First-principles data

Formula & Space group & System & observed & Functional & Remark & Result \\
\hline
TaNO & I41md & - & - & HSE06 hybrid DFT & doubtful: it includes the strain energy of another functional's geometry & energy of formation -2.0 eV per atom \\
Zn$_{2}$Au$_{2}$MgBa & P$\bar{3}$m1 & - & - & r2SCAN meta-GGA & metallic, and in good metals electrons carry most of the heat & electronic thermal conductivity by Wiedemann Franz at 300 K 39 W/(m K); bulk over shear modulus 2.66; longitudinal sound speed 3.31 km/s; transverse sound speed 1.66 km/s; mean sound speed 1.86 km/s; Debye temperature 196 K; minimum lattice thermal conductivity 0.46 W/(m K) \\
PaSrK$_{2}$Te$_{4}$ & P2/m & - & - & r2SCAN+rVV10 & - & site moments (Pa) 0.98 μB \\
Rh$_{3}$Mg$_{3}$Si$_{8}$ & F$\bar{4}$3m & - & - & r2SCAN meta-GGA & - & states at the Fermi level 0.39 per eV per atom \\
CoTi$_{2}$P & P2$_{1}$/m & - & - & r2SCAN meta-GGA & - & mean Bader charge (Ti) 1.39 e; mean Bader charge (Co) -1.25 e; mean Bader charge (P) -1.54 e \\
potassium cuprate(III) & Cmcm & - & - & r2SCAN meta-GGA & - & isochoric specific heat at 298 K 0.586 J/(g K) \\
stishovite (silica) & - & - & volume 7.77 Å³/atom (300 K, diffraction) & r2SCAN meta-GGA & - & volume 8 Å³ per atom \\
PuNaKCl$_{6}$ & P$\bar{3}$1c & - & - & r2SCAN+U & - & energy above hull 1 meV/atom; density 3.01 g/cm³ \\
Pnma GeS(100) on P63/mmc GaSe(0001) & - & - & - & r2SCAN+rVV10 & - & work of separation 0.28 J/m²; shortest distance across 3.41 Å; interface dipole 0.09 eV \\
ScRh2PtB & P4/mmm & on the lattice of ScRh2NiB & - & r2SCAN meta-GGA & - & lowest optical phonon at the zone centre (negative if imaginary) -63.83 cm⁻¹ \\
K$_{2}$CoCr$_{4}$O$_{14}$·2H$_{2}$O & P$\bar{1}$ & - & - & r2SCAN+U & - & hole mass (at 7° from the normal to the ac plane) 36 m_e \\
Gd2Ru3Pt & R-3m & - & - & HSE06 hybrid DFT & - & density of states within about 0.2 eV of the Fermi level 0.407 states/eV per atom; spin polarisation near the Fermi level 5.97 %; largest spin moment on one atom 7.227 μB \\
NiCrCaP$_{2}$ & I$\bar{4}$m2 & - & - & r2SCAN meta-GGA & - & colour CIELAB (L*) 72; colour CIELAB (a*) -2; colour CIELAB (b*) 6; colour CIELAB (C*) 7 \\
Pb(100) (Fm$\bar{3}$m)/Sb$_{2}$AsS$_{2}$(20$\bar{1}$) (C2/m) stack & - & - & - & r2SCAN+rVV10 & - & shortest distance across 3.17 Å; interface dipole -0.327 eV \\
Rh$_{3}$Zr$_{2}$Sc & P4/mmm & - & - & r2SCAN meta-GGA & - & reflectance (450 nm) 34 %; reflectance (550 nm) 40 %; reflectance (633 nm) 51 %; reflectance (650 nm) 52 % \\
InAu$_{3}$Cu & Pmmn & - & - & r2SCAN meta-GGA & - & resistivity times mean free path along worst axis 14.3 ×10⁻¹⁶ Ω m² \\
(11$\bar{2}$0) InNb$_{4}$B$_{2}$P surface & P$\bar{6}$m2 & 6.5 Å film & - & HSE06 hybrid DFT & - & density of states within about 0.2 eV of the Fermi level 0.315 states/eV per atom \\
TaTiC$_{2}$ & P4/mmm & - & - & r2SCAN meta-GGA & - & absorption of a small sphere in water (400 to 700 nm) 12 μm²/μm³; absorption of a small sphere in water (700 to 1350 nm) 12 μm²/μm³ \\
ZnPt$_{5}$ & Cmmm & - & - & r2SCAN meta-GGA & - & electrons per atom (filled shells, Pt 5d) 9.0; band centre from the Fermi level (filled shells, Pt 5d) -3.40 eV; electrons per atom (filled shells, Zn 3d) 10; band centre from the Fermi level (filled shells, Zn 3d) -7.21 eV \\
gadolinium oxybromide & P4/nmm & at 600 K & - & r2SCAN+rVV10 & - & lattice thermal conductivity within one 100 nm grain (a) 4.0 W/(m K); lattice thermal conductivity within one 100 nm grain (b) 4.0 W/(m K); lattice thermal conductivity within one 100 nm grain (c) 0.56 W/(m K) \\
TiZr$_{2}$Mg$_{3}$N$_{6}$ & C2/m & - & - & r2SCAN+SOC & The undoped crystal's own electrons and holes change the coefficient by 10 μV/K or more up to 10¹⁸ per cm³ at 900 K, and the second set's often at heavier doping and lower temperature too. Those values hang on the gap, and on giving electrons and holes the same relaxation time. r2SCAN usually makes a gap too narrow. HSE06 gives these bands a gap of 1.72 eV & undoped Seebeck coefficient (600 K) -304 μV/K; undoped Seebeck coefficient (900 K) -213 μV/K \\
Pt2Ti4N3 & P-3m1 & - & - & r2SCAN meta-GGA & - & volume 12 Å³ per atom \\
Ga$_{4}$Pt$_{3}$MgLa$_{2}$ & P$\bar{4}$m2 & - & - & r2SCAN meta-GGA & - & plasma frequency 4.22 eV; rms Fermi velocity 4.97 ×10⁵ m/s; resistivity times mean free path 14.7 ×10⁻¹⁶ Ω m²; lowest plasma frequency 2.43 eV; highest plasma frequency 4.88 eV; resistivity times mean free path along best axis 11.2 ×10⁻¹⁶ Ω m² \\
(010) Rh$_{2}$BaSi$_{9}$ surface & C2/c & terminated by half a plane of Si, with Ba beneath, from the bulk band edges & - & r2SCAN meta-GGA & - & surface electron affinity 4.6 eV \\